{"compound": "RhSbS₃", "space_group": "Pnma", "system": "Sb-on-S antisite, 4c site (0.5, 0.25, 0.6)", "method": "r2SCAN with HSE06 band edges", "ε(0/1-) − Ev [eV]": 0.03, "Ec − ε(0/1-) [eV]": 1.22}
{"compound": "DyMo₂SbO₉", "space_group": "C2/c", "method": "r2SCAN", "Sb 5p orbital occupancy per atom": 1.5, "centroid of the occupied Sb 5p PDOS (E_VBM = 0) [eV]": -3.11, "O 2p orbital occupancy per atom": 4.8, "centroid of the occupied O 2p PDOS (E_VBM = 0) [eV]": -2.61}
{"compound": "(100) Fe₇Ni₃ surface", "space_group": "C2/m", "system": "t_film = 6.3 Å", "method": "EAM (force field)", "specific surface energy [J/m²]": 1.8}
{"compound": "RbNTeO₃F₄", "space_group": "P1̄", "method": "r2SCAN shifted to the HSE06 gap", "index of refraction at 589 nm along a principal axis tilted 24° from a": 1.51, "n at 589 nm along the indicatrix axis 11° from the crystallographic c axis": 1.64, "principal refractive index at 589 nm (47° from b)": 1.67}
{"compound": "IrO₂(110) on a CaO₂(001) substrate", "method": "r2SCAN+rVV10", "smallest cross-interface atomic separation [angstrom]": 2.35, "interfacial dipole energy [eV]": 0.670}
{"compound": "Th2Cu2Sn", "space_group": "P4/mbm", "system": "(201) surface", "method": "r2SCAN", "remark": "on (201), with the saddle 1.37 eV below the gas", "dissociative adsorption barrier of gas-phase CO₂ (r2SCAN) [eV]": 0.00}
{"compound": "glassy Al₂₈.₅₇Mg₁₄.₂₉O₅₇.₁₄", "system": "Ti replacing Mg", "method": "HSE06", "remark": "this method missed its lab check; a learned potential made the glass; only 2 of 6 sites gave a value", "standard deviation over sites of the vertical charge transition level above the VBM, charge +1 to 0 [eV]": 0.04}
{"compound": "Cu₂GaAlO₄", "space_group": "P3̄m1", "method": "HSE06", "computed energy band gap [eV]": 2.9, "measured": "CuAl0.5Ga0.5O2 (alloy, R-3m): band gap 2.84 eV (optical absorption)"}
{"compound": "PtAlO₄", "space_group": "I4₁md", "system": "neutral missing Pt atom, 24-atom simulation cell", "method": "MS-PBEl", "density of states within about 0.4 eV of the Fermi energy [states/eV per atom]": 0.621}
{"compound": "Sr2CuZn3Ge4", "space_group": "P-4m2", "method": "r2SCAN", "real part of the relative permittivity at 633 nm": 4.9, "ε2 at 633 nm": 13}
{"compound": "Ti5C4O", "space_group": "C2/m", "method": "r2SCAN", "absorption cross section per unit volume of a small sphere in water from 400 to 700 nm [μm²/μm³]": 11, "absorption cross section per unit volume of a small sphere in water from 700 to 1350 nm [μm²/μm³]": 10}
{"compound": "Ag(C₄H₄N₂)(NO₂)", "space_group": "C2/c", "system": "hole carriers", "method": "r2SCAN with spin–orbit coupling", "Seebeck coefficient at 600 K and a carrier concentration of 1e+18 cm⁻³ [μV/K]": 734, "Seebeck coefficient at 600 K and a carrier concentration of 1e+19 cm⁻³ [μV/K]": 535, "Seebeck coefficient at 600 K and a carrier concentration of 1e+20 cm⁻³ [μV/K]": 338, "Seebeck coefficient at 600 K and a carrier concentration of 1e+21 cm⁻³ [μV/K]": 150}
{"compound": "ordered HfSe₁.₅S₀.₅", "space_group": "P3̄m1", "method": "r2SCAN+rVV10", "density of states effective mass for electrons [m_e]": 1.1, "effective DOS Nc (T = 300 K) [cm^-3]": 2.8e+19, "energy of the next conduction band above the lowest one [eV]": 0.00, "hole effective mass [m_e]": 0.52, "mdh* [m_e]": 2.0, "hole effective density of states (Nv) at 300 K [cm^-3]": 7e+19}
{"compound": "Y₄GaSnN", "space_group": "Cmcm", "method": "r2SCAN", "plasmonic figure of merit −ε′/ε″ at 633 nm": 0.03, "solar absorptivity of the opaque material [%]": 52, "visible light transmittance of a 10 nm film [%]": 37, "hyperbolic spectral bandwidth Δ(ħω) [eV]": 0.00, "average interband contribution to Im(ε) in the 800–2500 nm range": 25}
{"compound": "TiTaNbMo₂Tc₂", "space_group": "Cmmm", "method": "r2SCAN", "net magnetic moment μ [Bohr magnetons per atom]": 0.0}
{"compound": "MnAlO₃", "space_group": "R3̄", "method": "PBEsol+DMFT", "remark": "not the ground state", "largest lasting magnetic moment of any d shell in the paramagnetic regime [μB]": 3.892, "highest instantaneous on-site magnetic moment of the d electrons [μB]": 3.966}
{"compound": "Cu4O3", "space_group": "I41/amd", "method": "r2SCAN", "average volume per atom [Å3/atom]": 12, "measured": "volume 12.09 Å³/atom (diffraction)"}
{"compound": "Na₂S(110) on a CuGaSe₂(110) substrate", "method": "r2SCAN+rVV10", "interface separation energy [J/m²]": 0.622, "smallest cross-interface atomic separation [angstrom]": 2.33, "interfacial dipole energy [eV]": -1.52}
{"compound": "LaNa₃Te₃", "space_group": "R3̄", "method": "HSE06", "computed energy band gap [eV]": 2.9}
{"compound": "glassy Se₅₉Ge₄₁", "method": "r2SCAN+rVV10", "remark": "a learned potential made the glass; this method failed its lab check; its conductivities tend to be low", "harmonic (Allen-Feldman) thermal conductivity at 600 K [W/mK]": 0.177}
{"compound": "Li₄FeTeO₆", "space_group": "C2", "method": "r2SCAN+U", "hull distance [meV/atom]": 31, "mass density [g/cc]": 4.48, "formation energy with SOC [eV/atom]": -1.900}
{"compound": "SbAsTeSe₂", "space_group": "R3m", "system": "Sn replacing As", "method": "DD-RSH-CAM", "remark": "further charges may be stable", "ε(1+/1-) − Ev [eV]": 0.16, "Ec − ε(1+/1-) [eV]": 0.18}
{"compound": "Co₂TaGa", "space_group": "Fm3̄m", "method": "r2SCAN", "modulus of rigidity [GPa]": 107, "modulus of elasticity [GPa]": 276}
{"compound": "shandite-type Ni₃Pb₂Se₂", "method": "r2SCAN", "average Bader charge of Ni [e]": 0.07, "average Bader charge of Pb [e]": 0.54, "average Bader charge of Se [e]": -0.65}
{"compound": "RbPuTiCl₆", "space_group": "C2/c", "method": "r2SCAN+U+rVV10", "absolute local spin moment on Pu including SOC [μB]": 4.61, "absolute local spin moment on Ti including SOC [μB]": 1.51, "net spin magnetic moment including spin–orbit interaction [μB per formula unit]": 6.85}
{"compound": "glassy Al₄₀O₆₀", "system": "Os replacing Al, ⟨…⟩ over sites", "method": "HSE06", "remark": "this method failed its lab check; a learned potential made the glass", "ε(0/1-) − Ev [eV]": 3.86, "Ec − ε(0/1-) [eV]": 1.61}
{"compound": "BaAuP", "space_group": "P6₃/mmc", "system": "hole carriers", "method": "r2SCAN with spin–orbit coupling", "remark": "The undoped crystal's own electrons and holes change the coefficient by 10 μV/K or more up to 10²⁰ per cm³ at 300 K, up to 10²⁰ at 600 K and up to 10²⁰ at 900 K, and the second set's often at heavier doping and lower temperature too. Those values, of which some even have their sign reversed, hang on the overlap, and on giving electrons and holes the same relaxation time. r2SCAN can close a real gap", "Seebeck coefficient at 900 K and a carrier concentration of 1e+18 cm⁻³ [μV/K]": -32, "Seebeck coefficient at 900 K and a carrier concentration of 1e+19 cm⁻³ [μV/K]": -30, "Seebeck coefficient at 900 K and a carrier concentration of 1e+20 cm⁻³ [μV/K]": -11, "Seebeck coefficient at 900 K and a carrier concentration of 1e+21 cm⁻³ [μV/K]": 69}
{"compound": "Ba2Si3O8", "space_group": "P21", "method": "r2SCAN", "remark": "signs depend on the cell's orientation", "piezoelectric charge coefficient d34 [pC/N]": -0.8, "piezoelectric charge coefficient d36 [pC/N]": 0.0}
{"compound": "Zn contact on AlSb(110)", "method": "r2SCAN with HSE06 band edges", "remark": "this method failed a lab check: a barrier's change between two contacts on one III–V crystal; this method failed a lab check: a barrier's change between two nitrides or other such compounds on Si or Ge", "electron barrier height [eV]": 0.984, "hole barrier height [eV]": 0.587}
{"compound": "HgInAsSe", "space_group": "R3m", "system": "conduction electrons", "method": "r2SCAN with spin–orbit coupling", "remark": "The undoped crystal's own electrons and holes change the coefficient by 10 μV/K or more up to 10¹⁸ per cm³ at 300 K, up to 10¹⁸ at 600 K and up to 10¹⁹ at 900 K, and the second set's often at heavier doping and lower temperature too. Those values hang on the gap, and on giving electrons and holes the same relaxation time. r2SCAN can close a real gap", "peak relaxation-time-normalized power factor at 300 K [×10¹⁰ W/(m K² s)]": 0.70, "peak relaxation-time-normalized power factor at 600 K [×10¹⁰ W/(m K² s)]": 2.0, "peak relaxation-time-normalized power factor at 900 K [×10¹⁰ W/(m K² s)]": 4.1}
{"compound": "lithium orthoniobate (Li₃NbO₄)", "space_group": "Pnma", "method": "HSE06", "computed direct gap Eg^dir [eV]": 6.90, "computed band gap with SOC [eV]": 6.87}
{"compound": "NaCdBr₃", "space_group": "R3̄", "method": "HLE17", "computed energy band gap [eV]": 4.0}